In the gas phase, actinium has a first ionization energy of 5.38 eV as a free atom. The element barium has a first ionization energy of 5.21 eV. The first ionization energy of mercury is 10.44 eV. What is the first ionization energy of zirconium? It is 6.63 eV.